Simulation summary

* tetragonal TlNa2PTe4 (I-42m): MS2 E_form -0.4 eV per atom
* Zn5CoMo12Si3O48 (I-4): r²SCAN+U E_form -1.9 eV per atom
* CeNi2Al3 (P6/mmm): r2SCAN E_form -0.6 eV per atom
* GaAlB2P4 (Cm): PBEsol E_form -0.3 eV per atom
* orthorhombic HgBaSe2 (Pmc21): PBEsol E_form -1.2 eV per atom
* triclinic WSc2Te5 (P-1): r²SCAN+rVV10 E_form -0.9 eV per atom
* A15 Mo3Pt (Pm-3n): PET-MAD-S 1.6 (machine-learned potential) E_form -0.1 eV per atom
* Y2Ir3CuAl4 (P-4m2): r2SCAN E_form -0.8 eV per atom
* orthorhombic NiV3O (Cmcm): r2SCAN E_form -0.9 eV per atom
* monoclinic MoMnSr2O6: r²SCAN+U E_form -2.7 eV per atom
* In5AlSb4As2 (P3m1): PET-MAD-S 1.6 (machine-learned potential) E_form -0.2 eV per atom
* tetragonal Ag2BaBr8 (I422): PBEsol E_form -0.8 eV per atom
* Cu3Au-type PbPd3: revTPSS E_form -0.3 eV per atom [observed: formation enthalpy = -118 kJ/mol (by direct synthesis calorimetry)]
* rhombohedral NbNOF6 (R3): r²SCAN+rVV10 E_form -2.5 eV per atom
* orthorhombic RuYH5 (Immm): r2SCAN E_form -0.4 eV per atom
* BaGeS3 (P21/c): r²SCAN+rVV10 E_form -1.4 eV per atom